Computed values

NiSnO3 (nickel(II) stannate) (R-3, No. 148), 300 K | r²SCAN+U | median mean free path of heat-carrying phonons: 110 nm | median v_g of heat-carrying phonons: 3.4 km/s | median lifetime of heat-carrying phonons: 24 ps
Ni3TeO6 (trinickel tellurate) (P21/c, No. 14) | r²SCAN+U | Ni 3d PDOS per atom integrated over occupied states: 8.2 | occupied Ni 3d band centre relative to the VBM: -2.79 eV | Te 5s PDOS per atom integrated over occupied states: 0.7 | occupied Te 5s band centre relative to the VBM: -10.09 eV | Te 5p PDOS per atom integrated over occupied states: 1.2 | occupied Te 5p band centre relative to the VBM: -6.00 eV
HfV2O5 (P21/c, No. 14) | r²SCAN+U | highest magnetic moment on any atom: 1.44 μ_B | magnetization: 0.00 T | ferromagnetic stabilization energy relative to the lowest competing magnetic order: -6 meV per magnetic atom
Cu2MgF8 (P21/c, No. 14) | r²SCAN | highest polar LO phonon frequency: 716 cm-1
MgSn5Te6 (C2/m, No. 12) | r²SCAN | hole effective mass (harmonic mean over directions): 0.102 m_0
Ba2GeO4 (dibarium germanate) (Fddd, No. 70) | GGA-PBEsol | lowest q = 0 optical phonon frequency ν_opt (minus sign if imaginary): 43.62 cm-1 | direction-averaged optical dielectric constant: 3.521 | direction-averaged n(0): 1.876 [lab value: Ba2GeO4 (orthorhombic, Pnma): refractive index 1.83 (at 589 nm, least principal value)]
AsCl3 (R-3), at 6 GPa | rev-vdW-DF2 | lowest q = 0 optical phonon frequency ν_opt (minus sign if imaginary): 66.85 cm-1
C14H10N2 (P21/c, No. 14) | PET-OMat-S (machine-learned potential) (remark: doubtful: it includes the strain energy of another functional's geometry) | enthalpy of formation: -0.04 eV per atom
BiCu3Se3 (R-3, No. 148) | r²SCAN | volume: 21.0 Å³/atom
VRh3 (Pmmn, No. 59) | r²SCAN | plasma frequency: 4.20 eV | rms Fermi velocity ⟨v_F²⟩^(1/2): 3.35 ×10⁵ m/s | figure of merit ρ_0λ: 10.2 ×10⁻¹⁶ Ω m² | min. plasma freq.: 3.71 eV | maximum Drude plasma frequency: 4.63 eV | ρ_0λ along the best axis: 8.86 ×10⁻¹⁶ Ω m²
SrRuO3 (C2/m) | r²SCAN | upper limit of the phonon spectrum: 749 cm-1 | arithmetic mean of the phonon frequencies: 353 cm-1 | Θ_D from the first moment of the phonon DOS: 678 K | max. phononic bandgap width: 51 cm-1 | zero-point energy: 65.7 meV/atom | mass-specific isochoric heat capacity at 298 K: 0.405 kJ/(kg K) [lab value: SrRuO3 (Pnma): Debye temperature 413 K (polycrystal, calorimetric, T^3 term of the low-temperature specific heat)]
K2NaNpBr8 (P2/m, No. 10) | r²SCAN+rVV10 shifted to the HSE06 gap | computed optical absorption onset relative to E_g: 0.03 eV | photon energy at which the direct absorption coefficient reaches 10 μm⁻¹: 3.29 eV | direct contribution to the absorption coefficient at 589 nm: 1.2 per μm | ideal solar cell efficiency for a 0.5 μm thick absorber with direct absorption only: 10.3 %